When ordered Hf0.5Zr0.5Ge (R-3m) is calculated with DFT-r2SCAN, the volume per atom is 20.2 A^3/atom.

When Y5Ru3 (I4/mcm) is calculated with DFT-r2SCAN, the volume per atom is 23.6 A^3/atom.

We ran DFT-r2SCAN on Ag12Al3Sn (P4/mmm) and found that its volume per atom is 17.2 A^3/atom.

When Ca3Y2Sb4 (P21/c) is calculated with DFT-r2SCAN, the volume per atom is 29.9 A^3/atom.

When CuGaO2 (R-3m) at ambient pressure is measured, the volume is 11.32 Å³/atom (diffraction). We ran DFT-r2SCAN on delafossite CuGaO2 (external pressure of 2.5 GPa) and found that its volume per atom is 10.7 A^3/atom.

We ran r²SCAN+rVV10 on Er6NiI10 (P-1) and found that its volume per atom is 35.1 A^3/atom.

We ran r²SCAN+rVV10 on Rb2PbU3S8 (R3m) and found that its volume per atom is 32.3 A^3/atom.

We ran DFT-r2SCAN on Ag3HfBr2F6 (C2/m) and found that its volume per atom is 18.3 A^3/atom.

When Cr3Hf2Ta3C8 (P2/m) ([001] axis strained uniaxially by +1.5%) is calculated with PET-OMat-S (machine-learned potential), the volume per atom is 10.7 A^3/atom.

As measured, KH2C10O8S4 (P-1) has a volume of 13.72 Å³/atom (293 K, diffraction). We ran DFT-r2SCAN on KH2C10O8S4 (P-1) and found that its volume per atom is 13.9 A^3/atom.

When CrTaO5 (Pnma) is calculated with r²SCAN+U, the volume per atom is 16.2 A^3/atom.

We ran DFT-r2SCAN on PtZn2Al6 (Immm) and found that its volume per atom is 17.1 A^3/atom.

When Ti2Co3Ge (P63/mmc) is calculated with DFT-r2SCAN, the volume per atom is 12.5 A^3/atom.

We ran DFT-r2SCAN on Ca3NdPd4 (P4/mmm) and found that its volume per atom is 22.1 A^3/atom.

When K3PbRh3O8 (R-3m) is calculated with DFT-r2SCAN, the volume per atom is 13.9 A^3/atom.

We ran DFT-PBEsol on Ga2Al5P7 (R3m) and found that its volume per atom is 20.4 A^3/atom.

We ran r²SCAN+rVV10 on CsBeGaI4 (P21/m) and found that its volume per atom is 37.6 A^3/atom.

We ran r²SCAN+D3(BJ) on Cd2Zn3Al (R-3m) and found that its volume per atom is 17.1 A^3/atom.

We ran PET-OMat-S (machine-learned potential) on Zr4BN3 (Pm-3m) (external pressure of 8 GPa) and found that its volume per atom is 12.2 A^3/atom.

When Ba2Pt6BSb (R-3m) is calculated with DFT-r2SCAN, the volume per atom is 20.5 A^3/atom.

Experiment gives KV4O8 (I4/m) a volume of 11.13 Å³/atom (diffraction). When hollandite-type KV4O8 is calculated with DFT-r2SCAN, the volume per atom is 11.1 A^3/atom.

Measurements on BaAg2 (Imma) find a volume of 27.99 Å³/atom (293 K, diffraction). We ran DFT-r2SCAN on BaAg2 (Cmmm) and found that its volume per atom is 29.7 A^3/atom.

When Ge2Si (I41/amd) (+1% (110) biaxial strain) is calculated with GFN1-xTB (tight binding), the volume per atom is 23.8 A^3/atom.

Experiment gives CeO2 (Fm-3m) a volume of 13.18 Å³/atom (298 K, diffraction). When cubic CeO2 is calculated with DFT-r2SCAN, the volume per atom is 13.4 A^3/atom.

When La2AgAuIn6 (P4mm) (SL with (m, n) = (1, 1)) is calculated with PET-OMAD-S (machine-learned potential), the volume per atom is 25.0 A^3/atom.

We ran DFT-PBEsol on SnSi6C (Pm) (-0.75% (100) biaxial strain) and found that its volume per atom is 18.1 A^3/atom.

In experiments on LuCuW2O8 (P2/c), the volume is 12.02 Å³/atom (diffraction). We ran DFT-r2SCAN on LuCuW2O8 (P2/c) and found that its volume per atom is 11.9 A^3/atom.

When PtAg3 (Pm-3m) is calculated with rMS-RPBEl, the volume per atom is 16.5 A^3/atom.

When ordered NbAs0.5P0.5 (Pmc21) is calculated with r²SCAN+SOC, the volume per atom is 17.3 A^3/atom.

We ran DFT-r2SCAN on Cu2HgGeSe3S (Cm) and found that its volume per atom is 22.3 A^3/atom.

We ran DFT-r2SCAN on ordered Mg0.5Hg0.5SnSe2 (Imma) (Imma ordered phase, 46% dissimilar pairs) and found that its volume per atom is 24.8 A^3/atom.

When InAl11O17 (P63/mmc) (+1% biaxial strain in the (10-10) plane) is calculated with r²SCAN+rVV10, the volume per atom is 10.8 A^3/atom.